{"compound": "CdS₄Yb₂ thiospinel", "method": "r2SCAN0", "lattice constant a [Å]": 11.093, "experimental value": "a = 11.072 Å (diffraction)"}
{"compound": "Mn₃NRh", "space_group": "#115", "method": "r²SCAN", "lattice constant a [Å]": 3.947, "lattice constant c [Å]": 3.882}
{"compound": "cerium tetraboride", "space_group": "#127", "method": "B3LYP", "lattice constant a [Å]": 7.279, "lattice constant c [Å]": 4.163, "experimental value": "a = 7.208, c = 4.092 Å (UB4 type)"}
{"compound": "AsGa₂P", "space_group": "#146", "method": "r²SCAN", "lattice constant a [Å]": 9.652, "lattice constant c [Å]": 11.81}
{"compound": "Heusler Mn2VGa", "space_group": "Fm-3m", "method": "DFT-LDA", "lattice constant a [Å]": 5.669, "experimental value": "a = 5.905 Å (polycrystal, X-ray diffraction)"}
{"compound": "triniobium octabromide", "system": "sheet", "method": "r²SCAN", "lattice constant a [Å]": 7.126, "height between the outermost atoms [Å]": 3.751}
{"compound": "Nb3Au", "space_group": "Pm-3n", "method": "r2SCAN+D4", "lattice constant a [Å]": 5.208, "experimental value": "a = 5.21 Å (A15)"}
{"compound": "AsGaInSb", "space_group": "#47", "method": "GGA-PBEsol", "lattice constant a [Å]": 4.280, "lattice constant b [Å]": 4.456, "lattice constant c [Å]": 4.714, "density [g/cm³]": 7.042, "mean distance to the nearest neighbour [Å]": 3.089}